Calculated properties

AgInP2Se6 [R3] by r2SCAN+rVV10 => mass density 5.14 g/cm³, energy relative to competing phases -20 meV per atom, cohesive energy (E_coh) 3.23 eV atom⁻¹
lead scandium fluoride Pb2ScF7 [Immm] by DFT (r2SCAN) => optical dielectric constant 3.38, lowest optic-mode frequency ω_opt,min 29 cm^-1, highest phonon frequency 462 cm^-1
Fe4NiAl8 intermetallic [I4/mmm] by DFT (r2SCAN) => cell volume per atom 12.3 A^3/atom
α-GeTe [R3m], -2% uniaxial strain along [1-100] by DFT (r2SCAN) => strain energy per atom 2.414 meV per atom, σ_uniaxial (tensile > 0) -1.361 GPa
KNaTe [Pnma] by r2SCAN+rVV10, quasi-harmonic to first order => r2SCAN-calculated average linear thermal expansivity at room temperature 27.0 ppm/K, mode-averaged Grüneisen parameter at room temperature calculated with the r²SCAN functional 1.30, thermal pressure coefficient αK_T at room temperature calculated with r²SCAN 1.58 MPa/K
CsCl-type TlI [Pm-3m] by DFT (r2SCAN) => cell volume per atom 38.2 A^3/atom [lab value: volume 36.99 Å³/atom (diffraction)]
KEuPt2P2 [P-3m1] by DFT (r2SCAN) => ΔEf -0.98 eV atom⁻¹
magnesium cadmium beryllium sulfide MgCdBeS3 [P3m1] by PET-OMAD-S (machine-learned potential) => Voigt–Reuss–Hill shear modulus 20.11 GPa, E_VRH 54.59 GPa, C11 87.83 GPa, C12 44.67 GPa, C13 45.20 GPa, C33 142.3 GPa